monoclinic silver telluride / r²SCAN / B0 58 GPa [experiment: bulk modulus = 66.48 GPa (monoclinic beta-Ag2Te, powder, 300 K, high-pressure XRD)]